compound  symmetry  case  theory  K0 [GPa]  experiment
trigonal magnesium germanium nitride  P3m1  -  PBEsol  138  -
cubic columbium  Im-3m  -  PBE  169  bulk modulus 170.2 GPa (300 K)
cubic LiMgAs  F-43m  -  PBEsol  49  -
tetragonal MoTaW2  P4/mmm  -  PBEsol  286  -
B2 cobalt monoaluminide  Pm-3m  -  MACE-MPA-0 (machine-learned potential)  190  bulk modulus 162 GPa (CsCl type)
tetragonal NbSiC  P4/nmm  -  PBEsol  202  -
B2 HfRu  Pm-3m  -  PBEsol  214  -
Co2ZrSi2  I4/mmm  at 10 GPa  PBEsol  243  -
GaBP2  P-4m2  -1% biaxial strain in the (001) plane  PBEsol  124  -
cubic elemental lithium  Im-3m  at 1 GPa  PBE  17  Li (Im-3m) at ambient pressure: bulk modulus 11.1 GPa (293 K)
B2 IrAl  -  -  PBE  230  -
Al4AsP3  P-43m  -  PET-OMAD-S (machine-learned potential)  78  -
cubic YPb3  Pm-3m  -  PBEsol  57  -
cubic WV2Ru  Fm-3m  -  PBE  249  -
Pd2AuCuSn  P3m1  -  PET-MAD-S 1.6 (machine-learned potential)  119  -
orthorhombic yttrium orthotantalate  Cmc21  no spin  r2SCAN  119  -
zinc-blende BP  F-43m  at 20 GPa  PBE  233  BP (zinc blende, F-43m) at ambient pressure: bulk modulus 173 GPa (elastic measurements)
wurtzite magnesium selenide  P63mc  -  PBEsol  48  MgSe (Fm-3m): bulk modulus 62.8 GPa (powder, energy-dispersive X-ray diffraction under pressure)
zinc-blende indium monophosphide  -  -  PBEsol  67  bulk modulus 71 GPa (cubic)
tetragonal BaIr2GeSi  P4/nmm  -  r2SCAN  81  -
rock-salt NbC  Fm-3m  at 2 GPa  PBEsol  330  NbC (Fm-3m): bulk modulus 307 GPa (initial value from lattice parameter compression, shock-based marker pressure scale, high-pressure X-ray diffraction)
trigonal lithium zirconium nitride  P-3m1  -0.8% biaxial strain in the (0001) plane  PBEsol  145  -
TiAgAl  I4mm  -  r2SCAN  119  -
monoclinic LuScTaNbO8  P2  -  MACE-MPA-0 (machine-learned potential)  153  -
CdHgSe2  P-4m2  -  PET-OMAD-S (machine-learned potential)  51  -
rhombohedral GaBAs2  R3m  -  PET-OMAD-S (machine-learned potential)  88  -
tetragonal Li2Mn5Ga3Al2  P4/mmm  -  r2SCAN  68  -
rhombohedral Pt2Sn3Sb3  R-3  -  r2SCAN  89  -
hexagonal SrAuBi  P63mc  -  r2SCAN  44  -
rock-salt lanthanum monoselenide  Fm-3m  -  LDA  84  bulk modulus 74 GPa (powder, synchrotron X-ray diffraction in a diamond anvil cell)
orthorhombic Zn2MnO4  Imma  -  PBE  154  -
face-centered cubic lanthanum metal  -  -  PBEsol  27  bulk modulus 24.8 GPa (fcc)